Calculated properties

sinoite (Si2N2O), defect pair of a N-on-O antisite defect and a N-on-O antisite defect / HSE06 / binding energy (positive if they attract) (N_O(+1) + N_O(+1) → N_O–N_O(+2)) 2.13 eV / binding energy (positive if they attract) (N_O(0) + N_O(+1) → N_O–N_O(+1)) 2.18 eV / binding energy (positive if they attract) (N_O(0) + N_O(0) → N_O–N_O(0)) 0.68 eV / binding energy (positive if they attract) (N_O(-1) + N_O(-1) → N_O–N_O(-2)) -0.52 eV
MnSnP2O8 (space group P21/m) / r2SCAN+U / bulk modulus 44 GPa
Pt (110)/AlP (110) interface / r2SCAN+rVV10 (remark: this method failed a lab check: work of separation) / work of separation 3.48 J/m²
MoBaO4 (space group I41/amd) / r2SCAN (remark: without LO-TO splitting) / highest zone-center phonon 924 cm⁻¹; vs experimental value: MoBaO4 (I41/a): highest zone-centre phonon = 892 cm⁻¹ (spontaneous Raman)
Gd3CdAlS7 (space group P63) / r2SCAN and HSE06 / strongest infrared line 202 cm-1 / strongest infrared line's intensity 997 km/mol / total infrared intensity 5951 km/mol / highest polar longitudinal frequency 479 cm-1
MoWS3Se (space group C2/m), two-dimensional (2D) nanosheet, N = 3 layers / rVV10 (remark: doubtful) / surface electron affinity 4.16 eV
C14H18 (space group P21/c) / r2SCAN+rVV10 / gap slope with pressure -72.2 meV/GPa / calculated gap slope with log volume 0.84 eV / calculated least direct gap slope with log volume 0.12 eV / hydrostatic bulk modulus 11.6 GPa
La2MgPd4Al3 (space group P-4m2) / r2SCAN / permittivity at 633 nm (ε1) -8.8 / permittivity at 633 nm (ε2) 12
amorphous Ge49Te32Se19 / r2SCAN with HSE06's shift (remark: a learned potential made the glass; this method failed a lab check: Tauc gap, between like materials) / calculated Tauc gap 0.475 eV
VAlRbF6 (space group Imma) / r2SCAN+U / magnetic moment 0.00 μB per atom
Hf2Pd2InBi (space group I-42d), (101) surface, ending in half a plane of Pd over HfBi, Pd and HfIn / r2SCAN / outer atoms move out from slab middle (Pd) -0.22 Å
Tl2Ag2UTe4 (space group C2/m) / r2SCAN+rVV10 / sizes of spin moments (with spin-orbit coupling, U) 2.03 μB
GaLa2Si2 (space group Immm) / PBEsol / lowest optical phonon at the zone centre (negative if imaginary) 85.19 cm⁻¹ / electron-phonon coupling constant λ 0.817 / electrons' mean free path at 300 K 3.250 nm
Zn2AuBa8 (space group C2/m) / r2SCAN / electrons per atom (filled shells, Ba 5p) 6.0 / band centre from the Fermi level (filled shells, Ba 5p) -14.63 eV / electrons per atom (filled shells, Au 5d) 9.8 / band centre from the Fermi level (filled shells, Au 5d) -4.98 eV / electrons per atom (filled shells, Zn 3d) 10 / band centre from the Fermi level (filled shells, Zn 3d) -7.29 eV
Al5As3S3 (space group Pmm2) / r2SCAN / vibrational free energy (50 K) 48 meV/atom / vibrational free energy (100 K) 45 meV/atom / vibrational free energy (200 K) 32 meV/atom / vibrational free energy (298 K) 10 meV/atom / vibrational free energy (600 K) -97 meV/atom / vibrational free energy (1000 K) -298 meV/atom
LiH2SI (space group Pmma) / r2SCAN+rVV10 / hole density of states mass 4.0 m_e / effective density of valence states at 300 K 2e+20 per cm³ / distance to the next valence band 0.00 eV
C12H10BiCl3N2 (space group P-1) / r2SCAN+rVV10 / energy above hull 211 meV/atom / cohesive energy 4.89 eV/atom / density 2.45 g/cm³ / formation energy with spin-orbit coupling -0.157 eV/atom
Sn2Ru2LaCa (space group P4mm) / r2SCAN / elastic constant (C11) 144 GPa / elastic constant (C12) 60.3 GPa / elastic constant (C13) 32.7 GPa / elastic constant (C33) 99.1 GPa / elastic constant (C44) 20.0 GPa / elastic constant (C66) 70.3 GPa
Sb2Se2S (space group R-3m), hole-type charge carriers / r2SCAN + SOC (remark: The undoped crystal's own electrons and holes change the coefficient by 10 μV/K or more up to 10¹⁸ per cm³ at 300 K, up to 10¹⁹ at 600 K and up to 10²⁰ at 900 K, and the second set's often at heavier doping and lower temperature too. Those values hang on the gap, and on giving electrons and holes the same relaxation time. r2SCAN usually makes a gap too narrow. HSE06 gives these bands a gap of 0.18 eV) / Seebeck coefficient at 600 K (doping 1e+19 per cm³) 215 μV/K / Seebeck coefficient at 600 K (doping 1e+20 per cm³) 191 μV/K / Seebeck coefficient at 600 K (doping 1e+21 per cm³) 82 μV/K
Pt9MnSc2 (space group P4/mmm), neutral O in an interstitial position, 24 atoms per supercell, pure elements as reference / vdW-DF-cx (remark: doubtful: it includes the strain energy of another functional's geometry) / formation energy 0.78 eV
BaCaSi (space group Pnma) / r2SCAN / bulk modulus 33 GPa
AmLi3Br6 (space group C2) / r2SCAN+rVV10 / effective density of valence states at 300 K 1.1e+20 per cm³ / distance to the next valence band of its spin 0.01 eV / distance to the valence top of the other spin 0.98 eV
YPd3 on ZnO(0001) / r2SCAN / interface energy -1.21 J/m²
AgCu3Sr2Te4 (space group C222) / optPBE-vdW / volume 26.0 Å³ per atom
MgBa2H6 (space group P-3m1), hole-type charge carriers / r2SCAN + SOC / Seebeck coefficient at 600 K (doping 1e+18 per cm³) 733 μV/K / Seebeck coefficient at 600 K (doping 1e+19 per cm³) 535 μV/K / Seebeck coefficient at 600 K (doping 1e+20 per cm³) 337 μV/K / Seebeck coefficient at 600 K (doping 1e+21 per cm³) 143 μV/K
Al2Ga3Zn (space group P-1) / r2SCAN / quadrupole coupling size (Al) 3.09 MHz / highest NQR line (Al) 0.898 MHz
CuZrY2 (space group P4/mmm) / r2SCAN / bulk modulus 65 GPa
Au2CdPbS2Se2 (space group Fmm2) / PBEsol / volume 26.1 Å³ per atom
FeZrBr6 (space group C2/c) / HSE06 / sizes of the largest moments within atomic spheres (Fe) 3.64 μB
RuMnTi2 (space group Fm-3m) / r2SCAN / site moments (Ti) -0.50 μB / site moments (Mn) 1.71 μB / site moments (Ru) 0.24 μB
Al3BP4 (space group Pmm2) / PET-MAD-S 1.6 (machine-learned potential) / volume 18.2 Å³ per atom
NaMgF3 (001)/Rh2O3 (010) interface, coincidence cell 3 / r2SCAN+rVV10 / work of separation 2.05 J/m² / shortest distance across 2.04 Å / interface dipole -1.18 eV